Eliashberg theory (on r2SCAN's linear response, with PBEsol's spin-orbit correction) run on PdBi2 in I4/mcm, spin-orbit: if heavy finished: superconducting temperature by isotropic Eliashberg theory = 4.4 K, superconducting temperature by anisotropic Eliashberg theory in r2SCAN, with any correction for spin-orbit coupling = 4.5 K, electron-phonon coupling λ = 1.00, logarithmic mean energy of the phonons that couple in r2SCAN, with any correction for spin-orbit coupling = 6.4 meV, Sommerfeld coefficient γ in r2SCAN, with any correction for spin-orbit coupling = 6.70 mJ/(mol K²), London penetration depth without defects in r2SCAN, with any correction for spin-orbit coupling = 70 nm; vs experimental value: PdBi2 (I4/mmm): Sommerfeld coefficient 7.38 mJ/(mol K²) (at a low temperature, by relaxation calorimetry, on a single crystal); PdBi2 (monoclinic, α): superconducting temperature 1.7 K; PdBi2 (alpha, monoclinic centrosymmetric, C2/m): electron–phonon coupling constant 0.54 (single crystal, by McMillan's formula, heat capacity with McMillan analysis)